Simulation summary

compound & symmetry & case & theory & remark & result & experiment \\
\hline
Sc$_{5}$Sn & Cmmm & - & r2SCAN & - & Sn-site V$_{zz}$ 2.79 ×10²¹ V/m²; Sn quadrupolar asymmetry parameter η$_{Q}$ 0.83 & - \\
CuZn & C2/m & - & r2SCAN & - & E$_{form}$ -0.09 eV per atom & CuZn (Pm-3m): formation enthalpy -23 kJ/mol \\
La$_{3}$(BO$_{3}$)S$_{3}$ & P$\bar{1}$ & electrons in the conduction band & r²SCAN+SOC & - & thermoelectric power at 600 K and a carrier density of 1e+18 cm⁻³ -562 μV K⁻¹; thermoelectric power at 600 K and a carrier density of 1e+19 cm⁻³ -364 μV K⁻¹; thermoelectric power at 600 K and a carrier density of 1e+20 cm⁻³ -167 μV K⁻¹; thermoelectric power at 600 K and a carrier density of 1e+21 cm⁻³ -30 μV K⁻¹ & - \\
Mn$_{2}$FeAl & Pmmm & (111) surface plane, Mn$_{2}$FeAl termination above Mn$_{2}$FeAl & r2SCAN & - & E$_{vac}$ − E$_{F}$ 4.52 eV & - \\
Bi$_{3}$Se$_{4}$Br & C2/m & - & r²SCAN+SOC & - & valence-band spin-splitting energy 0.00 meV; k-linear spin-splitting coefficient of the valence band 0.00 eV Å; conduction-electron spin splitting 0.00 meV; conduction-band spin-splitting coefficient α 0.00 eV Å & - \\
VPd$_{9}$Zn$_{2}$ & P4/mmm & - & r2SCAN & - & Pd–Pd nearest-neighbor distance 2.71 Å; closest V–Pd contact distance 2.71 Å; closest Pd–Zn contact distance 2.72 Å & - \\
a-Sb–Te (24 at.% Sb and 76 at.% Te) & - & - & r²SCAN with HSE06's shift & a learned potential made the glass & n(1550 nm) 4.906 & - \\
film of HfSiS(001) on CdZnTe$_{2}$(100) [zincblende (110)] & - & - & r²SCAN+rVV10 & - & shortest distance across the interface 3.57 Å; potential step due to the interface dipole 0.14 eV & - \\
K$_{6}$TcAs$_{4}$ & P6$_{3}$mc & - & r²SCAN+rVV10 & - & E$_{form}$ -0.50 eV per atom & - \\
Ca$_{2}$HfZrN$_{4}$ & P2/m & - & r2SCAN & - & average phonon frequency of the Ca atoms 249 1/cm; average phonon frequency of the Hf atoms 141 1/cm; average phonon frequency of the Zr atoms 204 1/cm; average phonon frequency of the N atoms 458 1/cm & - \\
Pd$_{2}$SnSb & Pbcm & - & r2SCAN & - & closest Pd–Sb contact distance 2.72 Å; closest Pd–Sn contact distance 2.73 Å & - \\
C26H30N4S4 & P-1 & - & r²SCAN+rVV10 shifted to the HSE06 gap & - & n$_{∞}$ 1.93; clamped-ion dielectric permittivity ε(∞) 3.74; refractive index n (λ = 589 nm) 2.14; Δn(λ → ∞) 0.565; birefringence value (Δn) at λ = 589 nm 0.958; direct absorption edge (α = 1 μm⁻¹) 2.61 eV & - \\
HgInPS & R3m & - & PBEsol & - & VRH shear modulus G 24.50 GPa; Hill-averaged Young's modulus 65.03 GPa; elastic constant C$_{11}$ 98.81 GPa; elastic constant C$_{12}$ 43.32 GPa; elastic constant C$_{13}$ 41.52 GPa; elastic constant C$_{33}$ 114.9 GPa & - \\
Cs$_{3}$TlW$_{2}$S$_{8}$ & Pc & - & HSE06+D3 & - & theoretical E$_{g}$ (direct) 2.91 eV; bandgap calculated with spin–orbit coupling (SOC) 2.85 eV; crystal density 4.76 g/cm3; ΔE vs. competing phases 39 meV/atom & - \\
B20 PdGa & - & - & PBEsol & - & electron-phonon coupling constant λ 0.238; electron mean free path at room temperature 12.84 nm & - \\
Ru2Si3 & P-3m1 & - & MGGAC & - & near-Fermi-level density of states (DOS, window half-width ≈ 0.2 eV) 0.500 states/eV per atom & - \\
BaCaFeF$_{7}$ & P2/c & - & r²SCAN+U & - & magnetic moment 0.00 μB per atom & - \\
ScInSn & Cmcm & - & r2SCAN & - & elastic tensor component C$_{44}$ 29.1 GPa; elastic tensor component C$_{55}$ 66.4 GPa; elastic tensor component C$_{66}$ 42.7 GPa & - \\
RaZrF$_{6}$ & Fm$\bar{3}$m & (100) surface plane & r2SCAN & - & γ$_{surf}$ 0.22 J/m² & - \\
YNiGa$_{3}$Ge & I4mm & - & r2SCAN & - & absorption cross section per unit volume of a small sphere in water from 400 to 700 nm 12 μm²/μm³; absorption cross section per unit volume of a small sphere in water from 700 to 1350 nm 4.7 μm²/μm³ & - \\
FeCo$_{3}$P$_{4}$ & Pm & - & r2SCAN & - & K$_{0}$ 211 GPa & - \\
corundum-type In$_{2}$S$_{3}$ & - & - & PET-OMAD-S (machine-learned potential) & - & lowest optical phonon frequency at Γ (imaginary shown as negative) 59.52 1/cm & - \\
LiGdCr$_{2}$O$_{8}$ & I$\bar{4}$m2 & - & r²SCAN+SOC & - & spin magnetization 0.52 T & - \\
GaGeTe/GeBi$_{2}$Te$_{4}$ bilayer & - & - & HSE06 with r²SCAN's spin-orbit shift & - & theoretical bandgap of GaGeTe 1.58 eV & - \\
SrI2-type EuI$_{2}$ & - & (010) surface plane, 14.8 Å thick & PBEsol & - & average nearest-neighbour interatomic distance 3.185 Å; film thickness (nucleus to nucleus) 13.42 Å; shortest interatomic contact 3.121 Å & - \\
BiGeTe$_{3}$ & C2/m & - & r²SCAN+rVV10 & - & K$_{0}$ 31 GPa & - \\
PdSnS & Pca2$_{1}$ & electrons in the conduction band & r²SCAN+SOC & The undoped crystal's own electrons and holes change the coefficient by 10 μV/K or more up to 10¹⁸ per cm³ at 300 K, up to 10¹⁹ at 600 K and up to 10²⁰ at 900 K, and the second set's often at heavier doping and lower temperature too. Those values hang on the gap, and on giving electrons and holes the same relaxation time. r2SCAN usually makes a gap too narrow. HSE06 gives these bands a gap of 0.33 eV & thermoelectric power at room temperature and a carrier density of 1e+18 cm⁻³ -295 μV K⁻¹; thermoelectric power at room temperature and a carrier density of 1e+19 cm⁻³ -222 μV K⁻¹; thermoelectric power at room temperature and a carrier density of 1e+20 cm⁻³ -105 μV K⁻¹; thermoelectric power at room temperature and a carrier density of 1e+21 cm⁻³ -36 μV K⁻¹ & - \\
SrSi$_{7}$P$_{10}$ & P1 & holes & HSE06+SOC & - & thermoelectric power at 900 K and a carrier density of 1e+18 cm⁻³ 689 μV K⁻¹; thermoelectric power at 900 K and a carrier density of 1e+19 cm⁻³ 500 μV K⁻¹; thermoelectric power at 900 K and a carrier density of 1e+20 cm⁻³ 302 μV K⁻¹; thermoelectric power at 900 K and a carrier density of 1e+21 cm⁻³ 106 μV K⁻¹ & - \\
MgVMo3N6 & P-6c2 & (11-20) surface & r2SCAN & - & γ$_{surf}$ 2.42 J/m² & - \\
CsIn$_{2}$PuI$_{6}$ & P1 & - & r²SCAN+rVV10 & - & cell volume per atom 46.7 Å³/atom & - \\
Ta$_{3}$SeBr$_{6}$Cl & P3m1 & - & r²SCAN+rVV10 & - & m$_{h}$ (∥ ab) 8.0 m₀; c-axis hole effective mass 7.7 m₀ & - \\
MnCoGe & P4/nmm & - & r2SCAN & - & largest spin magnetic moment in an atom-centered sphere 3.77 μ_B & MnCoGe (hexagonal Ni2In-type, P63/mmc): ordered moment 2.4 μB (for Mn, NMR) \\